NdTaN$_{2}$ [P6$_{3}$/mmc] by PBE -> mass density 11.17 g/cc, energy relative to competing phases 81 meV/atom, total density of states (TDOS) at E$_{F}$ 0.15 per eV per atom
SrEuAs2 [P63/mmc] by r²SCAN -> mass density 5.40 g/cc, energy relative to competing phases 12 meV/atom, cohesive energy per atom 3.74 eV per atom, total density of states (TDOS) at E$_{F}$ 0.14 per eV per atom
ScSBr [Cmcm] by r²SCAN -> net magnetic moment μ 0.00 μB per atom
L21 ScCo$_{2}$Ge by PBE -> mass density 7.40 g/cc, energy relative to competing phases 91 meV/atom, cohesive energy per atom 4.93 eV per atom, total density of states (TDOS) at E$_{F}$ 0.37 per eV per atom
AgPbTe$_{2}$ [Fd-3m] by r²SCAN+rVV10 -> V/N 28.5 Å3/atom
delta-titanium hydride, at 1.5 GPa by PBE -> V/N 7.2 Å3/atom; vs experiment: TiH2 (Fm-3m) at ambient pressure: volume 7.25 Å³/atom (diffraction)
Cs2AuSn [P-4], no spin by r²SCAN -> ΔE$_{f}$ -0.34 eV per atom
TiMo$_{2}$CrB$_{4}$ [Amm2], neutral Mo vacancy defect, periodic cell with 24 atoms by AM05 -> D(E) averaged from about 0.4 eV below to about 0.4 eV above E$_{F}$ 0.472 states/eV per atom
MgAsSe$_{2}$I [C2/m] by r²SCAN+rVV10 -> electron effective mass for density of states calculations 0.819 m_e, effective electron mass m$_{n}$* in the direction of lowest mass 0.15 m_e, electron effective mass in the heaviest direction 2.012 m_e, energy separation to the next conduction band at the CBM 1.07 eV, valence-band DOS effective mass 1.748 m_e, effective hole mass m$_{h}$* along the direction of smallest mass 0.388 m_e
Ga4SeS3 [Cm] by r²SCAN+D3(BJ) -> ΔE$_{f}$ -0.78 eV per atom
Li3GaP2 [I-42d], no spin by PBE -> V/N 16.4 Å3/atom
NaLaO$_{2}$ (sodium lanthanum oxide) [R-3m] by PBE+D3 -> m$_{h}$* (harmonic average over directions) 1.264 m_e
MgBeCl4 [P-42c] by time-dependent LDA -> main EELS peak energy (TDDFT) 20.3 eV
LiAgF$_{4}$ [C2/c] by HSE06 -> net magnetic moment μ 0.00 μB per atom
Zr$_{2}$TcH$_{2}$ [I4/mmm] by r²SCAN -> r2SCAN superconducting coherence length in the clean limit 1235 nm, clean-limit London penetration depth (r2SCAN) 53 nm, electron–phonon coupling constant times mean square phonon energy in r2SCAN 1080 meV², logarithmic moment ω$_{log}$ of the Eliashberg spectral function at the r2SCAN level 24.0 meV, clean-limit depairing current density 3 MA/cm²
BaHg(CO$_{3}$)$_{2}$ [R-3] by r²SCAN+rVV10 -> V/N 14.2 Å3/atom